rhombohedral Zn2LaBiO6 (R-3, #148); N12; electron effective mass 0.52 m0
monoclinic CuSeO4 (copper selenate) (P2_1/m, #11); r2SCAN shifted to the HSE06 gap; refractive index extrapolated to infinite wavelength 1.90; electronic part of the relative permittivity (εel) 3.62; n at 589 nm 1.95; Δn (long-wavelength limit) 0.088; birefringence Δn at 589 nm 0.104; constringence 22
tetragonal La2Ir4SnSb3 (P-4m2, #115); r²SCAN; bulk modulus B 142 GPa
rhombohedral SrLaFe2O6 (R32, #155); HSE06; calculated band gap 0.00 eV
beta-lithium orthotantalate (C2/c, #15); HSE06; calculated band gap 6.24 eV [experiment: smallest direct gap = 4.85 eV (diffuse reflectance)]
CrP2 (C2/m); r²SCAN; plasma frequency 2.2 eV; vF,rms 0.34 ×10⁶ m/s; electron–phonon coupling-weighted log-average phonon energy ħω_log 33 meV; Allen–Dynes root-mean-square phonon frequency ω2 37 meV; λ⟨(ħω)²⟩ 290 meV²; median phonon energy weighted by α²F(ω)/ω 33 meV
orthorhombic VMnFe14 (Cmmm, #65); r²SCAN; magnetization 2.26 T; spin polarization at the Fermi level -53 %
rhombohedral Li6IrO6 (R-3, #148); r²SCAN; energy above the ground-state hull 0.0 meV per atom; atomization energy per atom 4.35 eV atom⁻¹; crystal density 4.55 g cm⁻³; formation energy E_f calculated with spin–orbit coupling (SOC) -1.773 eV atom⁻¹
monoclinic Zr2Ti3Co4 (P2_1/c, #14); r²SCAN; D(EF) 0.80 per eV per atom
trigonal Cs2CeI6 (P-3m1, #164); HSE06; calculated band gap 1.77 eV
tetragonal Zr5Ag (P4/mmm, #123); r²SCAN; unscreened Drude plasma frequency ħω_p 3.77 eV; minimum Drude plasma frequency over polarization directions 2.90 eV; lowest plasmon excitation energy 15.80 eV; Q_LSP (−ε′/ε″) at 633 nm 0.37; absorptance averaged over the solar spectrum in the opaque limit 36 %; fraction of daylight transmitted by a 10-nm-thick film 23 %
rhombohedral Ag2CoMnCl6 (R3, #146); r2SCAN+U; magnetic moment at the Co site -2.67 Bohr magnetons; magnetic moment at the Mn site 4.48 Bohr magnetons